Measured properties

By experiment, one obtains for ScN (Fm-3m, Z = 4, powder X-ray diffraction) a unit cell volume of 91 Å³.

Measurements on NbAl3 (tetragonal, I4/mmm, Z = 4) yield a unit cell volume of 254 Å³.